Simulation summary

Q: What does r2SCAN+rVV10 give for LiNaTeO3 [R3, No. 146]?
A: The formation energy is -1.59 eV/atom.

Q: What does DFT (r2SCAN) give for MnLi2O2 [I4/mmm, No. 139]?
A: The density is 3.91 g/cm³, the energy above competing phases is 350 meV/atom and the cohesive energy is 4.03 eV/atom.

Task: estimate the DFT (r2SCAN) result for Na3As [P63/mmc, No. 194].
Answer: computed Kane energy of the transition across the least direct gap 4.33 eV and computed height of the onset of absorption above the band gap 0.09 eV

Q: What does DFT (PBE) give for NbCsCl6 [P6322, No. 182]?
A: The density is 1.91 g/cm³ and the cohesive energy is 3.58 eV/atom.

Q: What does DFT (r2SCAN) give for MgPtIn [F-43m]?
A: The formation energy is -0.68 eV/atom.

Q: What does PBEsol0 give for ordered Cd0.5Zn0.5S0.5Se0.5 [R3m, No. 160]?
A: The computed band gap is 2.79 eV.
As measured, Cd0.5Zn0.5S0.5Se0.5 (wurtzite, P63mc) has a band gap of 2.45 eV (film, 300 K, optical transmission).

Task: estimate the DFT (PBEsol) result for Li [Im-3m, No. 229].
Answer: lattice constant a 3.435 Å, density 0.569 g/cm³ and mean distance to the nearest neighbour 2.975 Å
Experimentally, it has a = 3.51 Å (bcc, 298 K) and a density of 0.534 g/cm³ (bc cubic, 293 K).

Q: What does PBE+D3(BJ) give for a sheet of SiS2 [P42/nmc] (1 layer)?
A: The mean electron effective mass is 0.28 m_e.

Q: What does DFT (PBE) give for Ag4Mg2SmPr [P4/mmm, No. 123]?
A: The volume is 22.8 Å³/atom.

Q: What does VASP (PBEsol with hybrid band edges) give for GaAs, doped with 10^19 cm⁻³ Zn and 10^17.5 cm⁻³ O, grown at 875 °C with anion share 0.5?
A: The log10 of the holes per cm³ is 18.99, the log10 of the compensating charge per cm³ is 17.27 and the supersaturation is 0.771 eV.

Q: What does r2SCAN+rVV10 give for LiNaGeS3 [Cm, No. 8]?
A: The density is 2.41 g/cm³ and the cohesive energy is 3.64 eV/atom.

Q: What does DFT (r2SCAN) give for Nb4TaTe4 [P-1, No. 2]?
A: The spin polarisation of the current, negative for the minority spin is 0.0 %, the lowest plasma frequency of any direction is 1.18 eV, the highest plasma frequency of any direction is 1.85 eV, the resistivity times mean free path is 53.4 10⁻¹⁶ Ω m², the resistivity times mean free path, along the best axis is 40.7 10⁻¹⁶ Ω m² and the resistivity times mean free path, along the worst axis is 85.6 10⁻¹⁶ Ω m².

Task: estimate the DFT (r2SCAN) result for Ru2SiP [P21, No. 4] (spin polarization neglected).
Answer: formation energy -0.51 eV/atom

Q: What does DFT (r2SCAN) give for Ga5Sm3PbO14 [P3, No. 143] (remark: 4f moments left out)?
A: The net magnetic moment is 0.00 μB/atom.

Q: What does DFT (r2SCAN) give for ordered InCl0.5Br0.5 [P4/mmm, No. 123] (remark: doubtful)?
A: The mean electron effective mass is 0.20 m_e.

Q: What does self-consistent phonons (a learned potential corrected by r2SCAN, on DFT's structure as the potential relaxed it when warm) give for ZnPt3Hf3Sb2 [Imm2, No. 44] (temperature: 300)?
A: The lowest static frequency in the superlattice at 300 K by SCPH in a potential corrected to r2SCAN is 24 cm⁻¹, the static frequency of the softest mode that doubles the cell at 300 K by SCPH in a potential corrected to r2SCAN is 46 cm⁻¹, the static frequency of the lowest optical mode at Γ at 300 K by SCPH in a potential corrected to r2SCAN is 82 cm⁻¹, the anharmonicity σ at 300 K by SCPH in a potential corrected to r2SCAN is 0.15, the volume at 300 K by SCPH in a potential corrected to r2SCAN is 20.88 Å³ per atom and the vibrational free energy at 300 K by SCPH in a potential corrected to r2SCAN is -36.5 meV per atom.

Task: estimate the r2SCAN linear response result for RuNi2Se6 [Pca21, No. 29] (transition: Néel).
Answer: mean-field Néel temperature by linear response 202 K, Curie-Weiss temperature by linear response -399 K, magnon bandwidth by linear response 98 meV and magnon speed by linear response 43.0 km/s

Task: estimate the PET-OMat-S+D3(BJ) (machine-learned potential) result for brucite MgH2O2 [P-3m1, No. 164] (ε_[11-20] = -1%, uniaxial).
Answer: volume 7.9 Å³/atom
When unstrained MgH2O2 (P-3m1) is measured, the volume is 8.15 Å³/atom (diffraction).

Task: estimate the hybrid DFT (HSE06) result for AlBeRe3Si4 [Cm, No. 8].
Answer: formation energy -0.55 eV/atom

Q: What does DFT (r2SCAN) give for Ta2CP [P63/mmc, No. 194]?
A: The volume is 13.5 Å³/atom.

Q: What does DFT (r2SCAN) give for HfLi2K2Te4 [C2/m, No. 12]?
A: The static dielectric constant is 22.5.

Q: What does VASP (PBEsol with hybrid band edges) give for B-doped Si (10^17.9 cm⁻³) grown at 750 °C?
A: The log10 of the holes per cm³ is 17.85, the acceptor level is 0.0274 eV and the supersaturation is -0.335 eV.

Task: estimate the r2SCAN, for the best-conducting or the mean polarisation result for Cd2NiSr [Cmcm, No. 63].
Answer: energy of the lowest plasmon for the best-conducting or the mean polarisation 8.47 eV

Task: estimate the DFT (PBE) result for PdMg [P4/mmm, No. 123].
Answer: bulk modulus 94 GPa